First-principles data

Within PBEsol+DMFT, RhNi7 (No. 225) is found to have a coefficient of the T-linear term in the electronic heat capacity of 123.52 mJ/(mol K²).
La2RuPtSi6 (No. 38) was studied in PBEsol+DMFT, where its coefficient of the T-linear term in the electronic heat capacity equals 6.88 mJ/(mol K²).
Ta2Pd (No. 139) was studied in PBEsol+DMFT, where its coefficient of the T-linear term in the electronic heat capacity equals 7.746 mJ/(mol K²).
Within r2SCAN, harmonic, at constant volume, Cu6Al5 (No. 65) is found to have a r2SCAN harmonic phonon heat capacity at 298 K of 250 J/(mol K).
Within r²SCAN, Ti3NbAl2C2 (P3m1) is found to have an E_hull of 7 meV atom⁻¹, a cohesion energy of 6.12 eV/atom, a DOS(E_F) of 0.33 per eV per atom, an unrenormalized Sommerfeld coefficient γ_0 of 6.16 mJ/(mol K²) and a mass per unit volume of 4.66 g/cm3.
KNO3 (R3m) was studied in r²SCAN, where its isochoric heat capacity C_V at T = 50 K equals 33.5 J/(mol K), its isochoric heat capacity C_V at T = 100 K equals 59.0 J/(mol K), its isochoric heat capacity C_V at T = 200 K equals 74.0 J/(mol K), its isochoric heat capacity C_V at T = 298 K equals 84.0 J/(mol K), its isochoric heat capacity C_V at T = 600 K equals 105.0 J/(mol K) and its isochoric heat capacity C_V at T = 1000 K equals 116.0 J/(mol K). Measurements on KNO3 (Pnma) find a heat capacity of 96.4 J/(mol K) (298 K).
Within r²SCAN, V2MnIr2CuAl2 (No. 115) is found to have an E_hull of 88 meV atom⁻¹, a cohesion energy of 5.27 eV/atom, a DOS(E_F) of 0.42 per eV per atom, an unrenormalized Sommerfeld coefficient γ_0 of 7.92 mJ/(mol K²), a mass per unit volume of 10.21 g/cm3 and a formation energy E_f calculated with spin–orbit coupling (SOC) of -0.533 eV/atom.
Within r²SCAN, YbHfRh2 (P4/mmm) is found to have an E_hull of 0.0 meV atom⁻¹, a cohesion energy of 5.70 eV/atom, a DOS(E_F) of 1.29 per eV per atom, an unrenormalized Sommerfeld coefficient γ_0 of 12.16 mJ/(mol K²), a mass per unit volume of 12.66 g/cm3 and a formation energy E_f calculated with spin–orbit coupling (SOC) of -0.908 eV/atom.
Within r²SCAN, Y6RuO12 (No. 148) is found to have a 50 K vibrational entropy of 21 J/(mol K), a 100 K vibrational entropy of 89 J/(mol K), a 200 K vibrational entropy of 249 J/(mol K), a 298 K vibrational entropy of 386 J/(mol K), a 600 K vibrational entropy of 678 J/(mol K) and a 1000 K vibrational entropy of 912 J/(mol K).
potassium hexachloromanganate(IV) (K2MnCl6) (No. 225) was studied in r2SCAN+U, where its isochoric heat capacity C_V at T = 50 K equals 90.9 J/(mol K), its isochoric heat capacity C_V at T = 100 K equals 152.1 J/(mol K), its isochoric heat capacity C_V at T = 200 K equals 198.0 J/(mol K), its isochoric heat capacity C_V at T = 298 K equals 211.5 J/(mol K), its isochoric heat capacity C_V at T = 600 K equals 221.4 J/(mol K) and its isochoric heat capacity C_V at T = 1000 K equals 223.2 J/(mol K).
Within PBEsol+DMFT, Ni6SnSb (R-3m) (2 + 2 superlattice) is found to have a coefficient of the T-linear term in the electronic heat capacity of 12.136 mJ/(mol K²).
Within r²SCAN, Pd5GeSb (P4/mmm) is found to have an E_hull of 17 meV atom⁻¹, a cohesion energy of 4.30 eV/atom, a DOS(E_F) of 0.38 per eV per atom, an unrenormalized Sommerfeld coefficient γ_0 of 6.23 mJ/(mol K²), a mass per unit volume of 10.62 g/cm3 and a formation energy E_f calculated with spin–orbit coupling (SOC) of -0.446 eV/atom.
Within r²SCAN, Mg15Bi (P-6m2) is found to have an E_hull of 36 meV atom⁻¹, a cohesion energy of 1.76 eV/atom, a DOS(E_F) of 0.37 per eV per atom, an unrenormalized Sommerfeld coefficient γ_0 of 13.9 mJ/(mol K²), a mass per unit volume of 2.59 g/cm3 and a formation energy E_f calculated with spin–orbit coupling (SOC) of -0.009 eV/atom.
Within r²SCAN, beryllium oxide (BeO) (No. 223) is found to have a lowest zone-centre optic mode frequency (negative when imaginary) of 334.6 1/cm, an average linear CTE at 300 K of 4.086 ppm/°C, a Grüneisen γ(300 K) of 0.815, a C_P(T = 300 K) of 26.92 J/(mol K) and an entropy at 298.15 K of 16.078 J/(mol K). Experimentally, BeO (P63mc) has a linear thermal expansion coefficient of 7.6 10⁻⁶/K (298 to 973 K, 100% BeO ceramic), a Grüneisen parameter of 1.19 (298 K), a heat capacity of 25.6 J/(mol K) (298.15 K, evaluated compilation) and a standard entropy of 14 J/(mol K) (298.15 K, evaluated compilation).
Within r²SCAN, ZnPd2PtO6 (No. 65) is found to have an E_hull of 37 meV atom⁻¹, a cohesion energy of 4.02 eV/atom, a DOS(E_F) of 0.07 per eV per atom, an unrenormalized Sommerfeld coefficient γ_0 of 1.6 mJ/(mol K²), a mass per unit volume of 8.54 g/cm3 and a formation energy E_f calculated with spin–orbit coupling (SOC) of -0.783 eV/atom.
Mg2SiSe4 (Pnma) was studied in r²SCAN, where its isochoric heat capacity C_V at T = 50 K equals 48.3 J/(mol K), its isochoric heat capacity C_V at T = 100 K equals 102.2 J/(mol K), its isochoric heat capacity C_V at T = 200 K equals 145.6 J/(mol K), its isochoric heat capacity C_V at T = 298 K equals 159.6 J/(mol K), its isochoric heat capacity C_V at T = 600 K equals 170.8 J/(mol K) and its isochoric heat capacity C_V at T = 1000 K equals 172.9 J/(mol K).
Within PBEsol+DMFT, Ta2RuNi (P4/mmm) is found to have a coefficient of the T-linear term in the electronic heat capacity of 9.192 mJ/(mol K²).
ordered EuGe0.75Si0.25 (No. 25) was studied in r²SCAN, where its E_hull equals 4 meV atom⁻¹, its cohesion energy equals 3.90 eV/atom, its DOS(E_F) equals 0.79 per eV per atom, its unrenormalized Sommerfeld coefficient γ_0 equals 3.70 mJ/(mol K²) and its mass per unit volume equals 6.86 g/cm3.
Ca4MgZnIn2 (No. 166) was studied in r²SCAN, where its E_hull equals 5 meV atom⁻¹, its cohesion energy equals 2.44 eV/atom, its DOS(E_F) equals 0.43 per eV per atom, its unrenormalized Sommerfeld coefficient γ_0 equals 8.16 mJ/(mol K²) and its mass per unit volume equals 3.59 g/cm3.
Within r²SCAN, FeIr3Al2 (No. 123) is found to have an E_hull of 15 meV atom⁻¹, a cohesion energy of 6.29 eV/atom, a DOS(E_F) of 0.22 per eV per atom, an unrenormalized Sommerfeld coefficient γ_0 of 3.18 mJ/(mol K²), a mass per unit volume of 14.11 g/cm3 and a formation energy E_f calculated with spin–orbit coupling (SOC) of -0.729 eV/atom.
B1 lithium bromide (LiBr) was studied in r²SCAN, where its isochoric heat capacity C_V at T = 50 K equals 18.0 J/(mol K), its isochoric heat capacity C_V at T = 100 K equals 34.2 J/(mol K), its isochoric heat capacity C_V at T = 200 K equals 44.6 J/(mol K), its isochoric heat capacity C_V at T = 298 K equals 47.4 J/(mol K), its isochoric heat capacity C_V at T = 600 K equals 49.2 J/(mol K) and its isochoric heat capacity C_V at T = 1000 K equals 49.6 J/(mol K). Measurements on LiBr (Fm-3m) find a heat capacity of 48.94 J/(mol K) (298.15 K).
V2CTe (No. 194) was studied in PBEsol+DMFT, where its coefficient of the T-linear term in the electronic heat capacity equals 12.168 mJ/(mol K²).
Ba2PtTiO6 (No. 225) was studied in r²SCAN, where its 50 K vibrational entropy equals 13 J/(mol K), its 100 K vibrational entropy equals 55 J/(mol K), its 200 K vibrational entropy equals 145 J/(mol K), its 298 K vibrational entropy equals 219 J/(mol K), its 600 K vibrational entropy equals 374 J/(mol K) and its 1000 K vibrational entropy equals 497 J/(mol K).
Au2Pb with 8/16 substitution of Au atoms by Fe and 1/8 substitution of Pb atoms by Zn was studied in r²SCAN (remark: it fails the test of stability), where its relative formation volume equals -2.15 %, its enthalpy of formation from the elements equals 0.162 eV/atom and its ΔE vs. competing phases equals 0.23 eV/atom.